First-principles data

At the r²SCAN level, TiCuAl intermetallic [#107] (remark: doubtful: it includes the strain energy of another functional's geometry) shows a heat of formation of -0.3 eV per atom.

At the r²SCAN level, RbBa3Ge4 [Pmm2] shows a mass per unit volume of 4.87 g/cc, a formation energy ΔEcp relative to the most competing phases of 45 meV per atom, a cohesive energy of 3.36 eV per atom and a Fermi-level density of states of 0.42 per eV per atom.

At the r²SCAN level, sodium nickel phosphide (Na2NiP) [#63] (remark: the magnetic order is undecided) shows a net magnetization of 0.2 μ_B/atom.

At the r²SCAN level, cesium cobalt fluoride (CsCoF3) [#166] shows a V/N of 17 Å³ per atom. As measured, it has a volume of 16.69 Å³/atom (diffraction).

At the GGA-PBEsol level, AgCu3O2 [R-3m] shows a hole conductivity effective mass (directional harmonic mean) of 0.486 m0, a Voigt–Reuss–Hill shear modulus of 10.62 GPa, an isotropic Young's modulus in the Voigt–Reuss–Hill (VRH) scheme of 30.63 GPa, a stiffness matrix element C11 of 108.8 GPa and a stiffness matrix element C12 of 69.83 GPa.

At the r²SCAN level, As1 B2 N1 [#115] (+2% (100) biaxial strain) shows a V/N of 10 Å³ per atom.

At the PBE+D3(BJ) level, a Cd-for-In substitution in ordered In0.25Ga0.75Se [#156] (sublattice concentration 1/4) (remark: doubtful) shows a total spin moment ms of the cell of 0.215 μB and a largest single-site spin moment (m_max) of 0.043 μB.

According to BLYP, sodium tantalum arsenide (NaTaAs2) [#166] has an electronic density of states near the Fermi level (within about 0.2 eV) of 0.354 states/eV per atom and a Fermi velocity averaged over the Fermi surface of 5.023 10⁵ m/s.

According to HSE, CaThN2 [I41/amd] has a net magnetization of 0.0 μ_B/atom.

According to GGA-PBEsol, ZnAl intermetallic [#129] has a heat of formation of 0.0 eV per atom.

At the r²SCAN level, cesium holmium aluminum carbide (CsHoAl4C4) [#164] (remark: 4f moments left out) shows a net magnetization of 0.0 μ_B/atom.

According to r²SCAN+D3(BJ), ordered Cs0.5K0.5GeBr3 [#6] (-3% uniaxial deformation along [100]) has a strain energy of 2.305 meV per atom and an axial stress under uniaxial loading (tensile positive) of -0.694 GPa.

According to DFT-LDA, a 2D sheet of Bi1 Sc1 Se2 Te1 (bilayer, parallel stacking, Te above subsurface Se) has an interlayer binding energy of the bilayer of 0.308 J/m2.

At the MACE-MPA-0 (machine-learned potential) level, Al2 C1 Ge1 [#194] (remark: without LO-TO splitting) shows a highest Γ-point phonon frequency of 480 1/cm.

According to r²SCAN, RuCuTi2 intermetallic [#123] (using the RuCuAl2 cell parameters) has an electronic density of states near the Fermi level (within about 0.2 eV) of 0.825 states/eV per atom, a Fermi velocity averaged over the Fermi surface of 2.992 10⁵ m/s, an intraband plasma frequency ωp (isotropic average) of 4.469 eV, an intraband plasma frequency ωp (E ∥ ab) of 4.153 eV, a c-axis Drude plasma frequency of 5.042 eV and a direction-averaged ρλ of 9.025 10⁻¹⁶ Ω m².

According to G0W0 with the Bethe-Salpeter equation (from r²SCAN), Ca2 Cl2 Se1 [#164] (remark: estimated for the indirect exciton, with the direct one at 5.41 eV) has a theoretical optical gap E_opt from G_0W_0 plus the Bethe-Salpeter equation of 4.86 eV.